Computed values

formula & system & theory & E_vac − E_VBM [eV] & measured \\
\hline
wurtzite CdS(10-10) & CdS-terminated, with CdS beneath, from the bulk band edges & hybrid DFT (HSE06) & 6.72 & CdS (P63mc): surface ionisation energy 7.26 eV (photoemission) \\